First-principles data

RbLiCoH5 [Pmmm] by DFT (r2SCAN) → volume per atom 11.4 Å3/atom
NbMn6Ga2Ge4 [P6/mmm] by DFT (PBE) → volume per atom 14.1 Å3/atom
Ag3AuS2 [R32] by DFT-LDA → volume per atom 21.8 Å3/atom [observed: Ag3AuS2 (P4132): volume 19.13 Å³/atom (diffraction)]
In2PSb [R-3m] by PET-OMat-S (machine-learned potential) → volume per atom 25.1 Å3/atom